compound  space group  system  theory  remark  result  lab value
Ag3CuAl4  Pmmm  -  PET-OMat-S (machine-learned potential)  -  average volume per atom 16 Å^3/atom  -
orthorhombic Ta$_{2}$Ru$_{3}$Rh$_{3}$  #47  -  r2SCAN  -  plasma energy 5.77 eV; rms band velocity at the Fermi level 4.50 ×10⁵ m/s; resistivity–mean free path product (ρλ) 7.46 ×10⁻¹⁶ Ω m²; minimum unscreened plasma frequency 4.89 eV; largest principal value of ω$_{p}$ 6.29 eV; ρλ product along the best axis 6.42 ×10⁻¹⁶ Ω m²  -
tetragonal Li$_{4}$UO$_{5}$  #87  $\mathrm{Cl_{O}}$, Wyckoff position 8h (0.09, 0.71, 0)  r2SCAN with HSE06 band edges  -  (1+/0) CTL above the VBM 2.60 eV; (1+/0) CTL below the CBM 1.44 eV  -
monoclinic Ba$_{3}$Ge$_{2}$N$_{2}$  #11  -  r2SCAN with spin–orbit coupling  The undoped crystal's own electrons and holes change the coefficient by 10 μV/K or more up to 10²¹ per cm³ at 300 K, up to 10²¹ at 600 K and up to 10²¹ at 900 K, and the second set's often at heavier doping and lower temperature too. Those values, of which some even have their sign reversed, hang on the overlap, and on giving electrons and holes the same relaxation time. r2SCAN can close a real gap. HSE06 gives these bands no gap  relaxation-time-normalized conductivity at room temperature (undoped, third-highest principal value) 2.9 ×10¹⁸ per Ω m s; relaxation-time-normalized conductivity at 600 K (undoped, third-highest principal value) 2.9 ×10¹⁸ per Ω m s; relaxation-time-normalized conductivity at 900 K (undoped, third-highest principal value) 2.9 ×10¹⁸ per Ω m s  -
orthorhombic RbBBr$_{3}$  #58  -  r2SCAN+rVV10  -  conduction-band density-of-states effective mass 1.1 m0; effective density of states at the conduction band edge at room temperature 2.8e+19 cm^-3; gap to the next-higher conduction band 0.00 eV; hole effective mass m$_{h}$* 3.0 m0; valence band DOS mass 4.6 m0; 300 K effective density of valence-band states N$_{V}$ 2.5e+20 cm^-3  -
CuPdO2  P42/mmc  (201) surface  RPBE  -  adsorption energy of atomic oxygen at the GGA-RPBE level 2.37 eV; adsorption energy of atomic chlorine at the GGA-RPBE level -0.55 eV; difference in energy of adsorption (O minus Cl) at the GGA-RPBE level 2.92 eV  -
rhombohedral Al$_{8}$C$_{3}$N$_{4}$  #166  -  r2SCAN  -  modulus of rigidity 115 GPa; modulus of elasticity in tension 285 GPa; Poisson's ratio (μ) 0.24; density 3.10 g/cc; hydrostatic bulk modulus 184 GPa; universal elastic anisotropy index 0.21  density 3.05 g/cm³
tetragonal Ba$_{3}$Sn$_{2}$O$_{7}$  #139  gap: own, wavelength: 589, thickness: 500  r2SCAN  -  calculated optical absorption edge minus bandgap 0.37 eV; calculated Kane parameter E$_{p}$ for the transition across the lowest direct bandgap 0.00 eV; refractive index n (λ = 589 nm) 2.01; birefringence (λ = 589 nm) 0.025  -
CsHg2InI4  P1  -  r2SCAN+rVV10  -  E above hull 89 meV per atom; cohesive energy E$_{c}$ 2.04 eV/atom; density 5.60 g/cc; formation energy per atom including spin-orbit coupling -0.675 eV/atom  -
InRu2P  Cmcm  on the lattice of MgRu2P  OFR2  -  density of states within about 0.2 eV of the Fermi energy 0.682 states/eV per atom  -
Cs3Pr2DyS6  C2/m  -  r2SCAN+rVV10  4f levels left out  E above hull 7 meV per atom; density 4.70 g/cc  -
ScTa5C6  C2/m  (131) surface  r2SCAN  -  electron work function 3.4 eV  -
SrAu2(SO4)4  C2/c  -  r2SCAN with spin–orbit coupling  -  spin-orbit-induced spin splitting in the valence band 0.00 meV; VB spin-splitting coefficient α 0.00 eV Å; conduction-band spin splitting Δ$_{c}$ 0.00 meV; k-linear conduction-band spin-splitting coefficient 0.00 eV Å  -
tetragonal YPt$_{2}$GaGe  #129  -  r2SCAN  -  real part of the dielectric constant at a wavelength of 633 nm -8.0; absorptive part ε$_{2}$ of the complex permittivity for 633 nm light 18  -
trigonal Hf$_{3}$VS$_{2}$Se$_{6}$  #156  -  MGGAC  -  calculated energy gap 0.0 eV  -
Ba4In3Al  Pmm2  -  r2SCAN  -  cohesive energy E$_{c}$ 2.82 eV/atom; density 4.70 g/cc  -
LiPd(0001) covered by Ta$_{2}$C(0001)  -  -  r2SCAN+rVV10  -  interfacial work of separation 4.35 J m⁻²; minimum interfacial distance 2.53 Å; work function difference (Ta$_{2}$C minus LiPd) -0.18 eV  -
hexagonal LaPt$_{2}$Zn$_{3}$  #191  at the lattice parameters of SrPt$_{2}$Zn$_{3}$  LDA  -  density of states within about 0.2 eV of the Fermi energy 0.497 states/eV per atom  -
monoclinic Mg$_{8}$Cd$_{15}$Zn$_{8}$PtO$_{32}$  #12  (001)-oriented surface  r2SCAN  -  surface formation energy 0.7 J m⁻²  -
La3RhNTe  P21/m  -  r2SCAN+rVV10  -  EFG tensor eigenvalue V$_{zz}$ for Rh -6.63 ×10²¹ V/m²; asymmetry parameter of the electric field gradient at Rh 0.31; EFG tensor eigenvalue V$_{zz}$ for N -1.22 ×10²¹ V/m²; asymmetry parameter of the electric field gradient at N 0.35; magnitude of the N quadrupole coupling constant 0.602 MHz; highest N NQR frequency 0.504 MHz  -
hexagonal Ca$_{6}$MnN$_{5}$  #193  -  r2SCAN  without LO-TO splitting  ω$_{max}$(Γ) 754 cm^-1  -
hexagonal Nd$_{3}$FeGaS$_{7}$  #173  -  r2SCAN  -  Δa/a (%) per 1% ΔV/V 0.30; per cent change in c-axis length for a unit-cell volume change of 1 per cent 0.40  -
MgNiIrAl  F-43m  -  r2SCAN  -  volume-normalised absorption cross-section of a small spherical particle in water over 400–700 nm 22 μm²/μm³; volume-normalised absorption cross-section of a small spherical particle in water over 700–1350 nm 5.2 μm²/μm³  -
tetragonal Li$_{3}$AuO$_{3}$  #136  absolute temperature 300 K  r2SCAN  -  phonon frequency below which 50% of the heat is carried for a grain size of 100 nm 59 cm^-1; phonon frequency below which 90% of the heat is carried for a grain size of 100 nm 325 cm^-1  -
hexagonal Nb$_{3}$VSe$_{8}$  #187  -  rVV10  -  net spin moment 0.1 μB/atom  -
tetragonal Hf$_{2}$Ni$_{2}$InSb  #122  -  r2SCAN  -  electron band mass 0.56 m0  -
orthorhombic SrCu$_{3}$O$_{4}$  #65  -  MACE-MPA-0 (machine-learned potential)  -  ΔH$_{f}$ -1.2 eV/atom  -
CuGaO$_{2}$(01$\bar{1}$2)/monoclinic Ga$_{2}$O$_{3}$(100) heterojunction  -  -  r2SCAN+rVV10 with HSE06 band edges  -  VBO (CuGaO$_{2}$ relative to Ga$_{2}$O$_{3}$) 2.49 eV; CBO (CuGaO$_{2}$ relative to Ga$_{2}$O$_{3}$) 0.763 eV  -
RbTl2UCl8  P2/m, #10  -  HSE06  -  calculated direct gap E$_{g}$^dir 1.99 eV  -
rhombohedral Zn$_{17}$Ga$_{2}$  #166  -  r2SCAN  -  DOS(E$_{F}$) 0.27 per eV per atom  -
alpha-hydrogen iodate  -  -  r2SCAN+rVV10  -  average volume per atom 12 Å^3/atom  volume 12.59 Å³/atom (diffraction)
cubic tricalcium dinitride  #206  -  HSE06  -  calculated energy gap 2.1 eV  band gap 1.55 eV (α, anti-bixbyite)